{"formula": "spinel zinc thioaluminate", "xc": "r2SCAN", "compression modulus [GPa]": 95}
{"formula": "hexagonal Ga₃Sn₂Y₃Zn", "sg": "P6̄2m", "xc": "r2SCAN", "Ga 4p PDOS per atom integrated over occupied states": 2.3, "occupied Ga 4p band center relative to the Fermi level [eV]": -3.42, "Sn 5s PDOS per atom integrated over occupied states": 1.2, "occupied Sn 5s band center relative to the Fermi level [eV]": -7.98, "Sn 5p PDOS per atom integrated over occupied states": 2.9, "occupied Sn 5p band center relative to the Fermi level [eV]": -2.86}
{"formula": "monoclinic AlAsGa₂Te₃", "sg": "Cm", "case": "CB electrons", "xc": "r2SCAN + spin-orbit coupling", "remark": "The undoped crystal's own electrons and holes change the coefficient by 10 μV/K or more up to 10¹⁸ per cm³ at 600 K and up to 10¹⁹ at 900 K, and the second set's often at heavier doping and lower temperature too. Those values hang on the gap, and on giving electrons and holes the same relaxation time. r2SCAN usually makes a gap too narrow. HSE06 gives these bands a gap of 0.75 eV", "S (600 K, doping 1e+18 cm⁻³) [μV K⁻¹]": -344, "S (600 K, doping 1e+19 cm⁻³) [μV K⁻¹]": -352, "S (600 K, doping 1e+20 cm⁻³) [μV K⁻¹]": -181, "S (600 K, doping 1e+21 cm⁻³) [μV K⁻¹]": -64}
{"formula": "tetragonal AuCa₆In₂", "sg": "P4₂/mnm", "xc": "r2SCAN", "density of electronic states at εF [per eV per atom]": 0.33}
{"formula": "monoclinic Ge₂PtSe₂Te₂", "sg": "C2/m", "case": "atomically thin sheet, N = 3 layers", "xc": "r2SCAN+D3(BJ)", "cleavage energy Ecl [J/m^2]": 0.38}
{"formula": "cubic RbCl(110) on rhombohedral BaTiO₃(112̄0), fit 2", "xc": "r2SCAN+rVV10", "work of separation [J/m^2]": 0.558, "shortest interatomic distance across the interface [Å]": 2.73, "interface dipole [eV]": -1.03}
{"formula": "Ti2AuZn2", "sg": "P4/mbm", "xc": "r2SCAN", "magnetization M [μB per atom]": 0.00}
{"formula": "WAlGe", "sg": "Fdd2", "xc": "r2SCAN", "imaginary dielectric function ε2 (interband only) at 3 eV": 15, "imaginary dielectric function ε2 (interband only) at 5 eV": 20}
{"formula": "orthorhombic GeLaSe₄Tl", "sg": "Pbca", "case": "fluorine substituting for selenium, 8c (0.03, 0.69, 0.0)", "xc": "r2SCAN+rVV10 with HSE06 band edges", "ε(+/−) − Ev [eV]": 0.91, "Ec − ε(+/−) [eV]": 1.08}
{"formula": "monoclinic O₆Rb₃Sr₂U", "sg": "C2/m", "case": "temperature: 600 K", "xc": "r2SCAN+U", "force from third-order IFCs as % of that from second-order IFCs at classical thermal displacements": 26, "percentage contribution of four-phonon processes to the scattering of heat-carrying phonons": 18, "percentage of lattice thermal conductivity from wave-like tunnelling": 20}
{"formula": "MnH2Cl2", "sg": "C2/m", "xc": "HSE06", "theoretical smallest direct gap [eV]": 5.74}
{"formula": "C6H4N2S4", "sg": "P21/c", "xc": "r2SCAN+rVV10", "N-site Vzz [×10²¹ V/m²]": 7.19, "N quadrupolar asymmetry parameter ηQ": 0.93, "magnitude of the N quadrupole coupling constant [MHz]": 3.55, "highest zero-field quadrupole resonance frequency of the N nuclei [MHz]": 3.50}
{"formula": "tetragonal LiNi₄O₅", "sg": "I4/m", "xc": "r2SCAN", "largest atom-resolved magnetic moment [μ_B]": 1.49, "net magnetization [T]": 0.00, "unsigned degree of spin polarisation at EF [%]": 0.00, "energy of the lowest non-ferromagnetic order relative to the ferromagnetic state [meV per magnetic atom]": -42}
{"formula": "(011)-oriented orthorhombic Ba₂Ge₂Te₅ surface", "sg": "Pna2₁", "xc": "r2SCAN+rVV10", "surface energy per unit area [J/m^2]": 0.43}
{"formula": "monoclinic S₂SeZn₃", "sg": "Cc", "xc": "an independent-particle absorption spectrum (r2SCAN+rVV10, shifted to G0W0's gap)", "theoretical optical absorption edge minus bandgap [eV]": 0.04}
{"formula": "cubic Ni₃Sn₄Th₃", "sg": "I4̄3d", "xc": "r2SCAN", "intraband plasma frequency [eV]": 1.41, "r.m.s. Fermi speed [×10⁵ m/s]": 1.16, "ρ0 × λ [×10⁻¹⁶ Ω m²]": 33.9}
{"formula": "ScPd2Ni", "sg": "P4/mmm", "case": "spins alternating (100) planes", "xc": "BEEF-vdW", "density of states N(E) averaged over approximately EF ± 0.4 eV [states/eV per atom]": 0.900, "largest on-site spin moment [μ_B]": 0.000}
{"formula": "rhombohedral GaGeSe", "sg": "R3̄m", "xc": "r2SCAN+rVV10", "compression modulus [GPa]": 39}
{"formula": "CrTaSe4", "sg": "P2/m", "xc": "r2SCAN+rVV10", "11 component of the elastic stiffness tensor in Voigt notation [GPa]": 107, "12 component of the elastic stiffness tensor in Voigt notation [GPa]": 19.1, "13 component of the elastic stiffness tensor in Voigt notation [GPa]": 11.5, "22 component of the elastic stiffness tensor in Voigt notation [GPa]": 106, "23 component of the elastic stiffness tensor in Voigt notation [GPa]": 13.6, "33 component of the elastic stiffness tensor in Voigt notation [GPa]": 39.1}
{"formula": "triclinic Br₈Hg₂PuTl", "sg": "P1̄", "xc": "HSE06", "theoretical smallest direct gap [eV]": 2.84}
{"formula": "trigonal ZrO₂ (zirconia)", "sg": "P3₁21", "lab value": "ZrO2 (monoclinic, P21/c): smallest direct gap 5.3 eV (electron energy loss spectroscopy)", "xc": "HSE06@PBE", "theoretical minimum vertical band gap [eV]": 6.203}
{"formula": "cubic ordered ZnTe₀.₂₅Se₀.₇₅", "sg": "P4̄3m", "case": "lithium substituting for zinc, optimal growth conditions for forming the defect", "xc": "r2SCAN+rVV10 with HSE06 band edges", "remark": "further charges may be stable", "E_form at the VBM (q = 0) [eV]": 1.03, "E_form at the VBM (q = -1) [eV]": 1.25}
{"formula": "monoclinic AgAsCl₆Rb", "sg": "C2", "case": "lattice fixed to that of KAgAsCl₆", "xc": "LDA", "remark": "doubtful: the average over energy may be far from the value at the Fermi level itself, and can even change the other way", "density of states N(E) averaged over approximately EF ± 0.2 eV [states/eV per atom]": 0.549}
{"formula": "α-beryllium chloride", "case": "positive charge carriers (holes)", "xc": "r2SCAN + spin-orbit coupling", "highest power factor normalised by the relaxation time at room temperature [×10¹⁰ W/(m K² s)]": 12, "highest power factor normalised by the relaxation time at 600 K [×10¹⁰ W/(m K² s)]": 23, "highest power factor normalised by the relaxation time at 900 K [×10¹⁰ W/(m K² s)]": 28}
{"formula": "cubic ZnSe(110) on rhombohedral CdCN₂(011̄2), fit 2", "xc": "r2SCAN+rVV10", "work of separation [J/m^2]": 0.417, "shortest interatomic distance across the interface [Å]": 2.07, "interface dipole [eV]": 0.368}
{"formula": "tetragonal Au₂Ba₂In", "sg": "P4/mbm", "xc": "r2SCAN", "smallest gold–gold separation d_min [Å]": 2.92, "NN Ba–Au separation [Å]": 3.24, "NN Au–In separation [Å]": 3.38}
{"formula": "Na2TiF6", "sg": "P321", "case": "at 300 K", "xc": "r2SCAN", "wavenumber below which modes carry 50% of the heat in a polycrystal with 100 nm grains [cm⁻¹]": 37, "wavenumber below which modes carry 90% of the heat in a polycrystal with 100 nm grains [cm⁻¹]": 223}
{"formula": "Ca2MgPtO6", "sg": "C2/m", "xc": "r2SCAN", "Ca 3d contribution to N(EF) in states per eV per Ca atom": 0.050, "Pt 5d contribution to N(EF) in states per eV per Pt atom": 1.08, "O 2p contribution to N(EF) in states per eV per O atom": 0.34}
{"formula": "orthorhombic SnTe (tin telluride)", "sg": "Pnma", "xc": "r2SCAN+rVV10", "electron band mass [m0]": 0.18}
{"formula": "tetragonal Cu₂MgSnTe₄", "sg": "I4̄", "xc": "r2SCAN+rVV10", "theoretical smallest direct gap [eV]": 0.28, "theoretical electronic band gap Eg with SOC included [eV]": 0.06}
{"formula": "amorphous Si88B12 oxide", "xc": "r2SCAN+rVV10", "remark": "a learned potential made the glass; the cells have voids", "longitudinal acoustic velocity [km s⁻¹]": 5.65, "shear sound velocity [km s⁻¹]": 3.37}
{"formula": "rhombohedral BiBr₆LiNa₂", "sg": "R3", "xc": "r2SCAN+rVV10 shifted to the HSE06 gap", "refractive index in the long-wavelength limit": 1.96, "electronic contribution to the dielectric constant": 3.85, "refractive index at 589 nm": 2.04, "double refraction at long wavelengths": 0.037, "birefringence Δn at 589 nm": 0.044, "constringence": 16}